First-principles data

According to GLLB-SC, ZnTe (space group P6422) (at 8 GPa) has an electron effective mass of 0.23 m₀. As measured, ZnTe (F-43m) at ambient pressure has an electron mass of 0.13 m_e. According to DFT (LDA), ZnRbSb (space group P6_3/mmc) (remark: doubtful: the gap is so narrow that the bands may be inverted) has an electron effective mass of 0.02 m₀. At the EV93 level, BiNbO4 (space group Cmc21) (remark: doubtful) shows an electron effective mass of 0.98 m₀. According to DFT-r2SCAN, Nd3NiAlS7 (space group P63) has an electron effective mass of 5.30 m₀. According to r2SCAN+rVV10, C18H10Cl2N2 (space group P21/c) has an electron effective mass of 4.60 m₀. According to DFT-PBEsol, BiCuBaS3 (space group P2_1/m) has an electron effective mass of 0.41 m₀. At the DFT-r2SCAN level, Cs2LiRuH6 (space group P-3m1) shows an electron effective mass of 8.50 m₀. According to r2SCAN+U, U2CsO6 (space group Imma) has an electron effective mass of 32.00 m₀. According to DFT-r2SCAN, W2TlRbO8 (space group P-3m1) has an electron effective mass of 7.80 m₀. At the MS2 level, ordered Ba0.5Sr0.5BiCuS3 (space group Amm2) (remark: doubtful) shows an electron effective mass of 0.42 m₀. At the vdW-DF2 level, PbC2O4 (space group C2/c) (-0.8% biaxial strain in the (010) plane) shows an electron effective mass of 2.41 m₀. At the DFT-PBEsol level, Ta4Ir5As5 (space group I-4) shows an electron effective mass of 0.31 m₀. At the r2SCAN+rVV10 level, Re2Hg5O10 (space group P2_1/c) shows an electron effective mass of 0.40 m₀. According to r2SCAN+rVV10, C38H34Br2P2Pd (space group P-1) has an electron effective mass of 15.00 m₀. According to r2SCAN+rVV10, ordered Sr0.5Ca0.5Te (space group R-3m) has an electron effective mass of 0.36 m₀. According to r2SCAN+rVV10, HoTlGeBr6 (space group P312) has an electron effective mass of 1.20 m₀.